r2SCAN+rVV10 gives rhombohedral Rb3InP2 [#166] an average volume per atom of 39.5 A^3/atom. Experiment gives BaO2 (I4/mmm) a volume of 16.52 Å³/atom (diffraction). PET-MAD-S 1.6 (machine-learned potential) predicts that CaC2-type BaO2 has an average volume per atom of 16.5 A^3/atom. SevenNet-0+D3(BJ) (machine-learned potential) predicts that an atomically thin sheet of rhombohedral HfNI [#166] (2 monolayers) has a cleavage energy of 0.34 J/m2. GLLB-SC predicts that monoclinic ordered Hg0.125Zn0.875S [#6] has a CBM effective mass of 0.19 m0.